DFT results

Formula & Space group & System & Functional & Remark & Result & measured \\
\hline
spinel Cr2CuTe4 & - & - & r2SCAN+rVV10 & - & net magnetization 0.78 μ_B/atom & net moment 0.714 μB/atom (roughly) \\
BeGdRbSe3 & Cmcm & - & r2SCAN+rVV10 & - & splitting between the top valence band and the next same-spin band 0.00 eV & - \\
film of ZnS (110) [F-43m] on CuAlS2 (110) [I-42d] & - & - & HSE06 & - & VBO (ZnS − CuAlS2) -0.72 eV & - \\
beta-arsenic tritelluride & - & (01-111)-oriented surface, terminated by Te over As, from the bulk band edges & r2SCAN+rVV10 & - & valence band maximum below the vacuum level 4.80 eV & - \\
CdIn4P4Se & R3m & electrons & HSE06 with spin–orbit coupling & - & 600 K Seebeck coefficient when doped to 1e+18 carriers per cubic centimeter -284 μV/K; 600 K Seebeck coefficient when doped to 1e+19 carriers per cubic centimeter -118 μV/K & - \\
Ta4AlC3 & P63/mmc & (10-11) surface, ending in Ta over TaC & r²SCAN & - & WF 4.54 eV & - \\
Ti4Ni & I4/m & - & SevenNet-0 (machine-learned potential) & - & lowest ω_opt(Γ) (< 0 if imaginary) 92.60 cm^-1 & - \\
BeK2Te2 & Ibam & - & r2SCAN+rVV10 & - & hole effective mass along c 0.94 m_e; hole effective mass along [010] 4.0 m_e; a-axis hole effective mass 6.1 m_e & - \\
CaCo2PbSi & I4mm & - & r2SCAN+rVV10 & - & volume 17.6 A^3/atom & - \\
ordered Mg0.6Hg0.4Se0.2Te0.8 & R3m & under biaxial strain of -1% in the (0001) plane & PBEsol & - & hole effective mass (harmonic mean over directions) 0.151 m_e; strain energy E_s 1.491 meV atom⁻¹; average in-plane stress (tensile positive) -0.733 GPa & - \\
BNbO4 & I-4 & - & r²SCAN & doubtful & hole effective mass (harmonic mean over directions) 2.092 m_e & - \\
zinc-blende gallium arsenide & - & silicon–arsenic complex (Si_Ga–As_Ga) & HSE06 & - & charge-state transition level (+3/+2) referenced to the VBM 0.16 eV; charge-state transition level (+3/+2) under the CBM 1.19 eV; charge-state transition level (+2/+1) referenced to the VBM 0.51 eV; charge-state transition level (+2/+1) under the CBM 0.84 eV & - \\
InLa2Pt2 & Cmmm & - & r²SCAN & metallic, and in good metals electrons carry most of the heat & ratio of bulk to shear moduli (K/G) 2.78; longitudinal elastic wave velocity (v_l) 3.41 km/s; v_t 1.68 km/s; mean sound speed 1.89 km/s; Θ_D 191 K; minimum lattice thermal conductivity 0.43 W/(m K) & - \\
Cs2MgS4Sn & I-4 & - & r2SCAN+rVV10 & - & principal EFG component V_zz at the Mg site 1.66 ×10²¹ V/m²; asymmetry parameter of the electric field gradient at Mg 0.00; magnitude of e²qQ/h at the Mg site 7.98 MHz; highest ν_NQR(Mg) 2.39 MHz; principal EFG component V_zz at the Sn site 5.61 ×10²¹ V/m²; asymmetry parameter of the electric field gradient at Sn 0.00 & - \\
Ni6O24P7 & P2_1/m & - & HSE06 & - & calculated E_g (one spin channel) 6.50 eV & - \\
Mg2Nb2S7 & C2/m & - & SevenNet-0 (machine-learned potential) & - & formation energy per atom -0.94 eV atom⁻¹ & - \\